DFT results

Gd$_4$O$_9$Sr$_3$ in R3 by r2SCAN → energy above hull 75 meV/atom, cohesive energy 6.31 eV/atom, density 6.43 g/cm³
C$_8$H$_5$NO$_3$ in P2$_1$/c by r²SCAN+rVV10 → electron mass (at 2° from c) 3.6 m_e, electron mass (along b) 4.4 m_e, electron mass (at 2° from the normal to the bc plane) 16 m_e
Ca2PdAl3 in P63/mmc by r2SCAN → colour CIELAB (L*) 79, colour CIELAB (a*) 1, colour CIELAB (b*) -2, colour CIELAB (C*) 2
Ta$_3$Mo/HfO$_2$ interface by r2SCAN (remark: a learned potential made the glass) → work function of the parted electrode 4.00 eV, unrelaxed work of separation 3.11 J/m²
lanthanum monogermanide in Cmcm by r2SCAN → electrons per atom (filled shells, La 5d) 2.2, band centre from the Fermi level (filled shells, La 5d) -1.91 eV, electrons per atom (filled shells, La 4f) 0.1, band centre from the Fermi level (filled shells, La 4f) -1.64 eV, electrons per atom (filled shells, Ge 4s) 1.3, band centre from the Fermi level (filled shells, Ge 4s) -8.43 eV
InO$_6$RbSe$_2$ in Pnma by r2SCAN → electrons per atom (filled shells, Se 4p) 2.1, band centre from the valence band top (filled shells, Se 4p) -4.58 eV, electrons per atom (filled shells, O 2p) 4.9, band centre from the valence band top (filled shells, O 2p) -2.31 eV
Ca2SSe in P-4m2 by r2SCAN → density 2.388 g/cm³, mean distance to the nearest neighbour 2.762 Å, lattice constant a 4.553 Å, lattice constant c 6.414 Å, mean distance from the Ca site to its 4 nearest neighbours 2.785 Å
Fm-3m Ag(100) on I4/mmm CaO2(001) by r²SCAN+rVV10 (remark: this method failed a lab check: work of separation) → work of separation 1.17 J/m²
Mo$_7$Ta in Immm by EAM (force field) → volume 15.9 Å³/atom
beta-tungsten(VI) oxide in Pbcn by r2SCAN → energy above hull 0.0 meV/atom, cohesive energy 6.44 eV/atom, density 7.13 g/cm³, formation energy with spin-orbit coupling -2.298 eV/atom [experiment: density 7.16 g/cm³ (rhombic); WO3 (P21/c): cohesive energy 2439.8 kJ/mol, or 6.3217 eV per atom (atomisation enthalpy at 298 K), formation enthalpy -842.9 kJ/mol]
LiTlNd2Mo4O16 in C2/c by r2SCAN → field gradient Vzz (Li) 0.156 ×10²¹ V/m², field gradient's asymmetry (Li) 0.34, quadrupole coupling size (Li) 0.151 MHz, highest NQR line (Li) 0.077 MHz, field gradient Vzz (Tl) -10.7 ×10²¹ V/m², field gradient's asymmetry (Tl) 0.68
TiO$_2$(112) [I4$_1$/amd]/cubic SrTiO$_3$(100) by r²SCAN+rVV10 → work of separation 1.53 J/m², shortest distance across 1.84 Å, interface dipole 1.26 eV
AgMg$_4$Pd$_5$ in P4/mmm by r2SCAN → reflectance (450 nm) 54 %, reflectance (550 nm) 62 %, reflectance (633 nm) 65 %, reflectance (650 nm) 65 %
IrMgZn$_4$ in P6/mmm by r2SCAN → elastic constant (C11) 232 GPa, elastic constant (C12) 101 GPa, elastic constant (C13) 55.8 GPa, elastic constant (C33) 173 GPa, elastic constant (C44) 56.5 GPa
K3PaSn2S6 in C2/m, In on Sn's site by r²SCAN+rVV10 with HSE06 band edges → emission width at 300 K (electron capture at charge 0) 0.38 eV
YHfGe in I4/mmm by r2SCAN → absorption of a small sphere in water (400 to 700 nm) 16 μm²/μm³, absorption of a small sphere in water (700 to 1350 nm) 6.8 μm²/μm³
AuF$_4$ in Fdd2 by r2SCAN → bulk modulus 30 GPa
Cs$_3$Li$_2$MgPSSe(010) slab in Pmn2$_1$ by r²SCAN+rVV10 → surface semilocal electron affinity -0.34 eV, surface semilocal ionisation energy 1.56 eV
cubic SrO(100)/rhombohedral KLaO$_2$(10$\bar{1}$4), fit 2 by r²SCAN+rVV10 → work of separation 0.382 J/m², shortest distance across 2.69 Å, interface dipole 0.0993 eV
Nb2B3 in Cmcm by r2SCAN → plasma frequency 5.55 eV, rms Fermi velocity 6.61 ×10⁵ m/s, resistivity times mean free path 11.1 ×10⁻¹⁶ Ω m², lowest plasma frequency 4.71 eV, highest plasma frequency 6.29 eV, resistivity times mean free path along best axis 8.81 ×10⁻¹⁶ Ω m²
BaMnBiF in P4/nmm by r²SCAN with spin–orbit coupling → orbital moments (spins along c, Mn) 0.074 μB, orbital moments (spins along a, Mn) 0.060 μB
F$_8$RaSc$_2$ in C2/m by r2SCAN → electron effective mass 6.20 m_e
titanium(IV) chloride in P2$_1$/c by r²SCAN+rVV10 → vibrational free energy (50 K) 34 meV/atom, vibrational free energy (100 K) 27 meV/atom, vibrational free energy (200 K) 2 meV/atom, vibrational free energy (298 K) -34 meV/atom, vibrational free energy (600 K) -183 meV/atom, vibrational free energy (1000 K) -440 meV/atom
Al$_3$Mo in Immm by r2SCAN → plasma frequency 3.02 eV, rms Fermi velocity 3.92 ×10⁵ m/s, resistivity times mean free path 23.4 ×10⁻¹⁶ Ω m², lowest plasma frequency 2.77 eV, highest plasma frequency 3.19 eV, resistivity times mean free path along best axis 21.4 ×10⁻¹⁶ Ω m²
C2H8Cl2MnN4O2 in Iba2 by r²SCAN+rVV10 → electron density of states mass 20 m_e, effective density of conduction states at 300 K 2.3e+21 per cm³, distance to the next conduction band of its spin 0.08 eV, hole mass 9.7 m_e, hole density of states mass 13 m_e, effective density of valence states at 300 K 1.1e+21 per cm³
melt-quenched amorphous GeAsSe (atomic ratio Ge:As:Se = 23:17:60) by r²SCAN+rVV10 (remark: a learned potential made the glass) → density 4.24 g/cm³
GeIn$_2$Te$_4$ in I$\bar{4}$, holes by HSE06 with spin–orbit coupling → highest power factor over relaxation time (300 K) 18 ×10¹⁰ W/(m K² s), highest power factor over relaxation time (600 K) 37 ×10¹⁰ W/(m K² s), highest power factor over relaxation time (900 K) 47 ×10¹⁰ W/(m K² s)
Al$_2$NiPt$_4$Si$_3$ in Amm2 by PBEsol → lowest optical phonon at the zone centre (negative if imaginary) -51.60 cm⁻¹
CoCrMg$_{30}$O$_{32}$ in P4/mmm by r²SCAN+U shifted to the HSE06 gap → refractive index at long wavelengths 1.74, electronic permittivity 3.03, refractive index at 589 nm 1.77, birefringence at long wavelengths 0.008, birefringence at 589 nm 0.021, onset of direct absorption at 1 per μm 2.57 eV
hexagonal lanthana in P$\bar{3}$m1, Sr$_{La}$–Hf$_{La}$ by r2SCAN → lowest energy found relative to the nearest pair (charge 0, 5.45 Å apart) 0.09 eV, lowest energy found relative to the nearest pair (charge 0, 5.51 Å apart) 0.06 eV
Cs$_2$InPt$_2$ in Immm by r²SCAN+rVV10 → bulk modulus 41 GPa
Al$_2$PtYZn in I4mm by PET-MAD-S 1.6 (machine-learned potential) → lowest optical phonon at the zone centre (negative if imaginary) 87.77 cm⁻¹